{"formula": "Zr2Au3Al5", "sg": "Cmc21", "xc": "r2SCAN", "formation enthalpy [eV atom⁻¹]": -0.59}
{"formula": "trigonal PdZnMgF6", "sg": "P-31c, #163", "xc": "r²SCAN and HSE06", "wavenumber of the highest-lying longitudinal polar phonon [cm⁻¹]": 550}
{"formula": "monoclinic Ca6Se5S", "sg": "C2/m, #12", "case": "600 K", "xc": "r²SCAN+rVV10", "median mean free path of heat-carrying phonons [nm]": 25, "median v_g of heat-carrying phonons [km s⁻¹]": 2.7, "median lifetime of the phonons responsible for heat conduction [ps]": 9.0}
{"formula": "trigonal PuSrRbCl6", "sg": "P-31c, #163", "xc": "r²SCAN+rVV10", "calculated E_gap [eV]": 1.13}
{"formula": "rhombohedral Ga3InPAs3", "sg": "R3m, #160", "case": "uniaxially strained by +2% along [1-100]", "xc": "r2SCAN", "calculated minimum direct band gap [eV]": 0.347}
{"formula": "orthorhombic Sn6CuCa2", "sg": "Amm2, #38", "xc": "r2SCAN", "N_3d(E_F) of Ca in states/(eV·Ca atom)": 0.31, "N_3d(E_F) of Cu in states/(eV·Cu atom)": 0.066, "N_5s(E_F) of Sn in states/(eV·Sn atom)": 0.042, "N_5p(E_F) of Sn in states/(eV·Sn atom)": 0.33}
{"formula": "tetragonal Au4Mg3Ca", "sg": "P4/mmm, #123", "xc": "r2SCAN", "mean atomic volume [Å³/atom]": 19.1}
{"formula": "AlAsSb (Sb content 50%)–InGaAs (In content 50%) heterointerface grown on AlAs0.5Sb0.5(001)", "xc": "HSE06+SOC", "conduction band lineup (second layer measured from the first layer) [eV]": -0.871, "valence band lineup (first layer measured from the second layer) [eV]": -0.100, "calculated E_g(first layer) [eV]": 1.565, "calculated E_g(second layer) [eV]": 0.595}
{"formula": "α-GeTe", "sg": "R3m, #160", "case": "Si substituting for Te", "xc": "HSE06", "remark": "further charges may be stable", "acceptor ionization energy (−/0) [eV]": 0.00, "trap depth E_c − E_t (−/0) [eV]": 0.73, "trap level E_t − E_v (2−/−) [eV]": 0.00, "trap depth E_c − E_t (2−/−) [eV]": 0.73}
{"formula": "monoclinic V2MnMgO6", "sg": "C2/c, #15", "xc": "HSE06", "calculated E_gap [eV]": 2.21}
{"formula": "orthorhombic GaAg2Ca6", "sg": "Fmmm, #69", "xc": "r2SCAN", "lightness (L*)": 89, "CIELAB a*": -6, "CIELAB b*": 22, "CIELAB chroma C*": 23}
{"formula": "monoclinic Ag4Cu2Y3", "sg": "C2/m, #12", "xc": "r2SCAN", "optical absorption per unit volume of a small spherical particle in water between 400 and 700 nm [μm²/μm³]": 32, "optical absorption per unit volume of a small spherical particle in water between 700 and 1350 nm [μm²/μm³]": 3.7}
{"formula": "WVTiC3", "sg": "P-6", "xc": "r2SCAN", "DOS within ~0.2 eV of E_F [states/eV per atom]": 0.421, "near-E_F spin polarization [%]": 6.43, "maximum local spin moment [μ_B]": 0.851}
{"formula": "rhombohedral SnInF6", "sg": "R-3, #148", "xc": "r2SCAN", "mean atomic volume [Å³/atom]": 16.7}
{"formula": "tetragonal Au4TaTi", "sg": "P4/mmm, #123", "xc": "r2SCAN", "remark": "metallic, and in good metals electrons carry most of the heat", "B/G": 3.41, "speed of longitudinal sound waves [km s⁻¹]": 3.73, "shear wave velocity [km s⁻¹]": 1.72, "mean acoustic wave velocity [km s⁻¹]": 1.93, "Debye temperature [K]": 223, "theoretical minimum κ_L [W m⁻¹ K⁻¹]": 0.60}
{"formula": "orthorhombic MnLa3SrLiO8", "sg": "Amm2, #38", "xc": "HSE06", "largest sphere-integrated Mn moment magnitude [μ_B]": 2.54, "measured": "MnLa3SrLiO8 (alloy, I4/mmm): ordered moment = 2.3 μB (for Mn, 2 K, neutron powder diffraction)"}
{"formula": "orthorhombic NiFe3Ti4", "sg": "Pmmm, #47", "xc": "r2SCAN", "optical absorption per unit volume of a small spherical particle in water between 400 and 700 nm [μm²/μm³]": 11, "optical absorption per unit volume of a small spherical particle in water between 700 and 1350 nm [μm²/μm³]": 5.0}
{"formula": "orthorhombic InRb3I4", "sg": "Cmmm, #65", "xc": "r²SCAN+rVV10", "electron density-of-states effective mass [m₀]": 1.1, "effective DOS N_c (T = 300 K) [cm^-3]": 3e+19, "energy separation between the two lowest conduction bands [eV]": 0.61, "m_h* [m₀]": 4.2, "hole density-of-states effective mass [m₀]": 11, "300 K effective density of valence-band states N_V [cm^-3]": 9.5e+20}
{"formula": "orthorhombic Zn2IrMgLa", "sg": "Imm2, #44", "xc": "r2SCAN", "formation enthalpy [eV atom⁻¹]": -0.45}
{"formula": "LiBeP", "sg": "P4/nmm", "case": "O on P's site, in the growth that favours it most", "xc": "r²SCAN with HSE06 band edges", "E_form at the VBM (q = +1) [eV]": 1.16, "E_form at the VBM (q = -2) [eV]": 5.81, "E_form at the VBM (q = -3) [eV]": 8.19}
{"formula": "orthorhombic ordered Zn0.5Cd0.5Br2", "sg": "P222_1, #17", "xc": "r2SCAN", "m_e* [m₀]": 0.39}
{"formula": "orthorhombic CrAsS", "sg": "Pca2_1, #29", "xc": "r2SCAN", "m_e* [m₀]": 1.10}
{"formula": "YScTe2", "sg": "P-3m1", "xc": "r²SCAN+rVV10", "ρ × λ (worst axis) [×10⁻¹⁶ Ω m²]": 25.0}
{"formula": "tetragonal Al4NPSbAs", "sg": "I-4, #82", "xc": "PET-OMat-S (machine-learned potential)", "lowest optical phonon frequency at Γ (imaginary shown as negative) [cm⁻¹]": 104.0}
{"formula": "(1-13)-oriented triclinic Nb3S5 surface", "sg": "P1, #1", "case": "top layer 4 S (out of 5 S), then NbS5", "xc": "r2SCAN", "vacuum work function [eV]": 4.89}
{"formula": "orthorhombic Au4CeSi2", "sg": "Cmmm, #65", "xc": "r2SCAN", "width of the hyperbolic region [eV]": 0.00, "average interband ε₂ between 800 and 2500 nm": 35}
{"formula": "Mn2CoAl2B2", "sg": "Cmmm", "case": "(170) surface", "xc": "r2SCAN", "E_surf [J/m²]": 2.45}
{"formula": "monoclinic CuHf2", "sg": "C2/m, #12", "xc": "r2SCAN", "R(450 nm) [%]": 49, "R(550 nm) [%]": 57, "R(633 nm) [%]": 59, "R(650 nm) [%]": 59}
{"formula": "glassy Se-Ge (41 at.% Ge, balance Se)", "xc": "r²SCAN+rVV10", "remark": "a learned potential made the glass; this method failed its lab check; its conductivities tend to be low", "Allen–Feldman thermal conductivity κ_AF at 300 K [W m⁻¹ K⁻¹]": 0.174, "thermal diffusivity α at 300 K [mm²/s]": 0.125}
{"formula": "tetragonal Mn4Ta5Ti", "sg": "P4/mmm, #123", "xc": "r2SCAN", "lightness (L*)": 80, "CIELAB a*": 0.00, "CIELAB b*": -1, "CIELAB chroma C*": 1}
{"formula": "orthorhombic Sr2Ge2Bi", "sg": "Cmmm, #65", "xc": "r²SCAN+rVV10", "bulk modulus [GPa]": 46}
{"formula": "orthorhombic Ga2CaSe4", "sg": "Fddd, #70", "case": "native Se interstitial", "xc": "HSE06", "trap level E_t − E_v (0/2+) [eV]": 0.80, "trap depth E_c − E_t (0/2+) [eV]": 2.23, "trap level E_t − E_v (2−/0) [eV]": 1.95, "trap depth E_c − E_t (2−/0) [eV]": 1.08}